Calculated properties

We ran HSE06 on Rb2Se (#62) and found that its computed band gap Eg is 2.7 eV. When TaAg3S4 (#215) is calculated with HSE06, the computed band gap Eg is 2.8 eV. We ran HSE06 on PtNi4U (#160) and found that its computed band gap Eg is 0.0 eV. We ran r2SCAN50+SOC on monoclinic LuOF and found that its computed band gap Eg is 9.7 eV. As measured, Y2S3 (monoclinic, P21/m) has a band gap of 2.58 eV. When Y2S3 (C2/m) is calculated with r2SCAN+D3(BJ), the computed band gap Eg is 2.1 eV. We ran HSE06 on Pb7Sn3 (C2/m) (+2% biaxial strain in the (001) plane) and found that its computed band gap Eg is 0.0 eV. When BiAuBaSe3 (#11) is calculated with r²SCAN, the computed band gap Eg is 0.7 eV. As measured, bulk LiIO3 (P63) has a band gap of 4.37 eV (298 K). When the (10-10) alpha-LiIO3 surface (9.4 Å thin film) is calculated with HSE06@PBE, the computed band gap Eg is 5.3 eV. We ran r²SCAN on Pd4BiSe (Imma) and found that its computed band gap Eg is 0.0 eV. We ran LDA on ZrTa3C4 (#47) and found that its computed band gap Eg is 0.0 eV. Experiment gives InNaCs2Cl6 (Fm-3m) an optical gap of 4.9 eV (powder, UV-vis absorption). When elpasolite InNaCs2Cl6 is calculated with r2SCANh, the computed band gap Eg is 4.5 eV. In the lab, B2O3 (amorphous) shows an optical gap of 7.2 eV. We ran HSE06 on B2O3 (#36) and found that its computed band gap Eg is 9.9 eV. When Cs4HSeBr (#107) is calculated with HSE06, the computed band gap Eg is 2.9 eV. When Rb3VO8C (#8) is calculated with HSE06, the computed band gap Eg is 4.1 eV. In experiments on V4O7 (P-1), the band gap is 0.15 eV. When Magnéli phase V4O7 is calculated with HSE06, the computed band gap Eg is 1.6 eV. We ran TASK on ordered HgIn0.5Al0.5I2 (#1) and found that its computed band gap Eg is 2.6 eV. When Pa4Tl11LiF32 (#1) is calculated with PBE0, the computed band gap Eg is 5.7 eV. When Ru4IrPdGe2 (P-4m2) (on the lattice of Fe4IrPdGe2) is calculated with PBEsol, the computed band gap Eg is 0.0 eV. We ran HSE06 on NiPt2Mg (#65) (+6.75% [010]/[100] shear strain) and found that its computed band gap Eg is 0.0 eV. When Au5Ag5Pt2 (#47) (uniaxially strained by +2% along [010]) is calculated with vdW-DF-C09, the computed band gap Eg is 0.0 eV. We ran PBEsol+D3(BJ) on AuSbO4 (#15) and found that its computed band gap Eg is 1.9 eV. When FeVP (#62) is calculated with HSE06, the computed band gap Eg is 0.0 eV. When K2In2B2P4O18H2 (#2) is calculated with HSE06, the computed band gap Eg is 6.3 eV. When VNb2Ta3C6 (#12) is calculated with HSE06, the computed band gap Eg is 0.0 eV.